DFT results

cubic Pd7Eu4Ge6 (#229) was studied in r2SCAN, where its largest site-resolved magnetic moment equals 6.72 Bohr magnetons, its magnetisation μ0M equals 0.00 T, its absolute spin polarisation at the Fermi level equals 0.0 % and its energy by which FM order is favored over the best competing order equals -4 meV per magnetic atom.
Within r²SCAN linear response, monoclinic MnO (#6) (transition: Néel) is found to have a paramagnetic Curie temperature θp from linear-response theory of -1207 K. When MnO (fcc, Fm-3m) is measured, the Curie-Weiss temperature is -610 K.
A freestanding sheet of TiZr3S8 was studied in HSE06, where its electron affinity χ equals 5.3 eV.
A-type Y2O3 was studied in PBE, where its average high-frequency dielectric constant equals 4.426. In experiments on Y2O3 (Ia-3), the electronic permittivity is 3.7 (square of refractive index).
monoclinic CuCs3O3 (#12) was studied in r²SCAN+rVV10 (remark: the magnetic order is undecided), where its largest site-resolved magnetic moment equals 0.83 Bohr magnetons, its magnetisation μ0M equals 0.15 T and its energy by which FM order is favored over the best competing order equals 0.0 meV per magnetic atom.
monoclinic RuTe2 (#11) was studied in r²SCAN+rVV10, where its mean atomic volume equals 24 Å^3/atom. As measured, RuTe2 (Pnnm) has a volume of 22.66 Å³/atom (diffraction).
monoclinic WFeNdNaO6 (#4) was studied in r²SCAN+U, where its ρ_calc equals 6.89 g/cm^3 and its E_compound − E_competing phases equals -15 meV/atom.
gamma-TiAl (P4/mmm) (+3% biaxial strain in the (001) plane, other dimensions held) was studied in PBEsol, where its wavenumber of the lowest-lying optical phonon at the Brillouin zone centre (negative if imaginary) equals 255.1 cm-1, its ab-plane electron-phonon resistivity at 300 K equals 19.41 μΩ-cm, its ρph(300 K) along c equals 32.75 μΩ-cm, its λe-ph equals 0.441 and its average distance an electron travels between collisions at 300 K equals 4.642 nm. As measured, unstrained TiAl (phase not stated) has a resistivity of 48.5 μΩ cm (fused sample).
trigonal TiAsCl (#156) was studied in PBEsol (remark: doubtful), where its effective mass of electrons equals 0.88 m₀.
Within PBE, Cu2Sb (P4/nmm) is found to have a calculated band-gap energy of 0.0 eV. In experiments on it, the band gap is 0 eV (a metal, no gap).
Within r²SCAN+SOC, hexagonal Al3Ir (#194) is found to have a mean atomic volume of 15 Å^3/atom.
Within PBEsol, tetragonal AlB2N3 (#119) (-1.6% biaxial strain in the (001) plane) is found to have a cell parameter a of 2.664 Å, a c-axis lattice parameter of 12.03 Å, a ρ_calc of 3.527 g/cm^3, a mean nearest-neighbour (NN) spacing of 1.632 Å, a minimum first-shell coordination distance d_min of B of 1.592 Å and a d_max from B to its first coordination shell of 1.603 Å.
Within r2SCAN, Mg2TaWN5 (Cm) is found to have a heat of formation of -0.9 eV atom⁻¹.
hcp Mg (+1.5% biaxial strain in the (10-10) plane) was studied in EAM (force field) (remark: without LO-TO splitting), where its highest phonon wavenumber at q = 0 (without LO–TO splitting) equals 230 cm-1. Measurements on unstrained Mg (hcp, P63/mmc) find a highest zone-centre phonon of 7.23 THz (290 K, Γ3+ mode, from force-constant fit to measured phonon data).
ZrTaCN (P3m1) was studied in PBEsol, where its calculated band-gap energy equals 0.0 eV.
Within r2SCAN, orthorhombic TaMnAsO2 (#63) is found to have a heat of formation of -1.8 eV atom⁻¹.